Simulation summary

AlB2-type lutetium diboride by PBEsol → elastic constant C33 357.6 GPa, elastic constant C44 189.3 GPa, Poisson's ratio (Hill average) 0.129, longitudinal speed of sound in a polycrystal 6.585 km/s, transverse speed of sound in a polycrystal 4.298 km/s, elastic Debye temperature 633.3 K
B2 neptunium monoselenide by LDA → density of states within about 0.2 eV of the Fermi level 2.805 states/eV per atom, mean Fermi velocity 1.415 10⁵ m/s, spin polarisation near the Fermi level 83.41 %, largest spin moment on one atom 3.930 μB [lab value: NpSe (Fm-3m): ordered moment = 1.3 μB (for Np)]
(110)-oriented ZnMn$_{2}$Te$_{4}$ surface (Fd$\bar{3}$m), terminated by ZnMnTe$_{2}$ over Te and, on the other side, terminated by Te over Mn by r²SCAN+rVV10 → mean surface energy 0.55 J/m², mean tensile surface stress averaged over directions 0.3 N/m
HfZr2Ir3 (Immm) by r2SCAN → states at Fermi level with spin-orbit coupling 0.32 per eV per atom, cohesive energy with spin-orbit coupling 7.07 eV/atom
rutile-type IrO$_{2}$(101)/cubic InP(110) by r²SCAN+rVV10 with HSE06 band edges (remark: this method failed a lab check: a barrier's change between two metals on one substrate) → electron barrier 0.44 eV, hole barrier 0.94 eV
LiBa2Si3 (Fddd) by HSE06 + spin-orbit coupling → undoped conductivity over relaxation time (300 K) 0.0055 ×10¹⁸ per Ω m s, undoped conductivity over relaxation time (600 K) 0.37 ×10¹⁸ per Ω m s, undoped conductivity over relaxation time (900 K) 1.7 ×10¹⁸ per Ω m s
La3PtCl3 (No. 214) by r²SCAN+rVV10 → net magnetic moment 0.0 μB per atom
Ca$_{2}$Ag$_{3}$TaO$_{6}$ (C2/m), positive charge carriers (holes) by r²SCAN + spin-orbit coupling → highest power factor over relaxation time (300 K) 44 ×10¹⁰ W/(m K² s), highest power factor over relaxation time (600 K) 64 ×10¹⁰ W/(m K² s), highest power factor over relaxation time (900 K) 70 ×10¹⁰ W/(m K² s)
CdHg$_{4}$Se$_{3}$Te$_{2}$ (Cm) by SevenNet-l3i5 (machine-learned potential) → formation energy -0.3 eV per atom
Ba$_{2}$Ca(PO$_{4}$)$_{2}$ (C2/m) by HSE06 → computed least direct gap 5.65 eV
inverse perovskite Ba$_{3}$PbO (Pm$\bar{3}$m) by r²SCAN+rVV10 → permittivity at 633 nm (ε1) 7.4, permittivity at 633 nm (ε2) 13
Sc3TiSn2C2 (P3m1) by r2SCAN → states at the Fermi level per eV per atom of its element (Sc 3d) 0.64, states at the Fermi level per eV per atom of its element (Ti 3d) 0.56, states at the Fermi level per eV per atom of its element (Sn 5s) 0.023, states at the Fermi level per eV per atom of its element (Sn 5p) 0.22, states at the Fermi level per eV per atom of its element (C 2p) 0.028
Sc$_{3}$ZnGa (Cmcm) by r2SCAN → electrons per atom (filled shells, Ga 4p) 2.9, band centre from the Fermi level (filled shells, Ga 4p) -2.23 eV
(110)-oriented Rb$_{2}$WOF$_{6}$ surface (Cm) by r²SCAN+U+rVV10 → surface energy 0.1 J/m²
Mo2Si2O7 (P21/c) by r²SCAN+U → largest atomic moment 1.68 μB, magnetisation 0.00 T
MnCo$_{3}$ (P4/mmm) by r2SCAN → density of states within about 0.2 eV of the Fermi level 0.823 states/eV per atom, spin polarisation near the Fermi level -49.59 %, largest spin moment on one atom 3.382 μB [lab value: Co0.75Mn0.25 (alloy, Fm-3m): ordered moment = 0.6 μB (for Co, average moment)]
Li$_{3}$Fe$_{2}$O$_{6}$ (C2/m) by r²SCAN+U → field gradient Vzz (Fe) 0.95 ×10²¹ V/m², field gradient's asymmetry (Fe) 0.20
Sr2Cu2FeAlO7 (Ima2) by r²SCAN+U → hole mass (along b) 2.8 m_e, hole mass (along c) 3.1 m_e
NiAl$_{2}$Si (Pnma) by r2SCAN → states at the Fermi level per eV per atom of its element (Ni 3d) 0.21, states at the Fermi level per eV per atom of its element (Al 3p) 0.12, states at the Fermi level per eV per atom of its element (Si 3p) 0.22
Cs2ThBr8 (No. 12) by r²SCAN+rVV10 → mean electron effective mass 11.00 electron masses
wurtzite cadmium telluride (P6$_{3}$mc) by r²SCAN+rVV10 → specific heat at 300 K 0.203 J/(g K)
Ni$_{5}$Ir (Cm) by r2SCAN → magnetisation 0.73 T, spin polarisation at Fermi level -63 %
Ca$_{6}$MgAl$_{2}$ (Immm) by r2SCAN → bulk modulus 26 GPa
SrNi$_{4}$As$_{3}$ (P4/mmm) by r2SCAN → mean Bader charge (Sr) 1.43 e, mean Bader charge (Ni) 0.10 e, mean Bader charge (As) -0.61 e